PBEsol+DMFT at 600 K predicts that AcTiO3 in R-3c (double counting: following, kelvin: 600) has a magnetic ions' share of the states at the poorer edge of the gap by DMFT, taken as 0 if there is no gap or a wide band sets it of 0.0 % and an electronic heat capacity coefficient by DMFT of 11.0 mJ/(mol K²).
PBEsol+DMFT at 600 K gives TiSeI in P2<sub>1</sub>/m (double counting: following, kelvin: 600) a magnetic ions' share of the states at the poorer edge of the gap by DMFT, taken as 0 if there is no gap or a wide band sets it of 0.0 % and an electronic heat capacity coefficient by DMFT of 8.4 mJ/(mol K²).
PBEsol+DMFT at 600 K predicts that KY<sub>2</sub>Ti<sub>2</sub>O<sub>5</sub>S<sub>2</sub> in P4/mmm has a magnetic ions' share of the states at the poorer edge of the gap by DMFT, taken as 0 if there is no gap or a wide band sets it of 0.0 % and an electronic heat capacity coefficient by DMFT of 30 mJ/(mol K²).
PBEsol+DMFT at 600 K gives NaSrTc<sub>2</sub>O<sub>6</sub> in I-42m (double counting: following, kelvin: 600) a magnetic ions' share of the states at the poorer edge of the gap by DMFT, taken as 0 if there is no gap or a wide band sets it of 0.0 % and an electronic heat capacity coefficient by DMFT of 35 mJ/(mol K²).
PBEsol+DMFT at 600 K with a fixed double counting predicts that Ti4Sb2N in I4/mmm (double counting: fixed, kelvin: 600) has a magnetic ions' share of the states at the poorer edge of the gap by DMFT, taken as 0 if there is no gap or a wide band sets it of 0.0 % and an electronic heat capacity coefficient by DMFT of 33.6 mJ/(mol K²).
PBEsol+DMFT at 600 K gives Li<sub>4</sub>MgNi<sub>3</sub>O<sub>8</sub> in R-3m (double counting: following, kelvin: 600) a magnetic ions' share of the states at the poorer edge of the gap by DMFT, taken as 0 if there is no gap or a wide band sets it of 0.0 % and an electronic heat capacity coefficient by DMFT of 48 mJ/(mol K²).
PBEsol+DMFT at 600 K with a fixed double counting predicts that Ti<sub>3</sub>SbN in Pm-3m (double counting: fixed, kelvin: 600) has a magnetic ions' share of the states at the poorer edge of the gap by DMFT, taken as 0 if there is no gap or a wide band sets it of 0.0 % and an electronic heat capacity coefficient by DMFT of 57.5 mJ/(mol K²).
PBEsol+DMFT at 600 K with a fixed double counting predicts that MoNiP in P-62m (double counting: fixed, kelvin: 600) has a magnetic ions' share of the states at the poorer edge of the gap by DMFT, taken as 0 if there is no gap or a wide band sets it of 0.0 % and an electronic heat capacity coefficient by DMFT of 6.9 mJ/(mol K²).
PBEsol+DMFT at 600 K with a fixed double counting gives AgV2S4 in C2/m (double counting: fixed, kelvin: 600) a magnetic ions' share of the states at the poorer edge of the gap by DMFT, taken as 0 if there is no gap or a wide band sets it of 0.0 % and an electronic heat capacity coefficient by DMFT of 36.4 mJ/(mol K²).
PBEsol+DMFT at 600 K predicts that CaYRu<sub>2</sub>O<sub>6</sub> in Imm2 (double counting: following, kelvin: 600) has a magnetic ions' share of the states at the poorer edge of the gap by DMFT, taken as 0 if there is no gap or a wide band sets it of 0.0 % and an electronic heat capacity coefficient by DMFT of 67 mJ/(mol K²).
PBEsol+DMFT at 600 K gives Pd<sub>2</sub>O<sub>3</sub> in R-3c (double counting: following, kelvin: 600) a magnetic ions' share of the states at the poorer edge of the gap by DMFT, taken as 0 if there is no gap or a wide band sets it of 0.0 % and an electronic heat capacity coefficient by DMFT of 13.0 mJ/(mol K²).
PBEsol+DMFT at 600 K with a fixed double counting gives spinel NiCo<sub>2</sub>S<sub>4</sub> (double counting: fixed, kelvin: 600) a magnetic ions' share of the states at the poorer edge of the gap by DMFT, taken as 0 if there is no gap or a wide band sets it of 0.0 % and an electronic heat capacity coefficient by DMFT of 9.8 mJ/(mol K²).
PBEsol+DMFT at 600 K gives SrRhO<sub>3</sub> in Pm-3m (double counting: following, kelvin: 600) a magnetic ions' share of the states at the poorer edge of the gap by DMFT, taken as 0 if there is no gap or a wide band sets it of 0.0 % and an electronic heat capacity coefficient by DMFT of 18.0 mJ/(mol K²).
PBEsol+DMFT at 600 K gives BeCoO<sub>3</sub> in R3m (double counting: following, kelvin: 600) a magnetic ions' share of the states at the poorer edge of the gap by DMFT, taken as 0 if there is no gap or a wide band sets it of 0.0 % and an electronic heat capacity coefficient by DMFT of 20.0 mJ/(mol K²).
PBEsol+DMFT at 600 K gives LaNiO3 in R-3c a magnetic ions' share of the states at the poorer edge of the gap by DMFT, taken as 0 if there is no gap or a wide band sets it of 0.0 % and an electronic heat capacity coefficient by DMFT of 11.5 mJ/(mol K²). Experiment gives it a Sommerfeld coefficient of 11.7 mJ/(mol K²) (on a single crystal).
PBEsol+DMFT at 600 K gives perovskite LaPdO3 a magnetic ions' share of the states at the poorer edge of the gap by DMFT, taken as 0 if there is no gap or a wide band sets it of 0.0 % and an electronic heat capacity coefficient by DMFT of 6.0 mJ/(mol K²).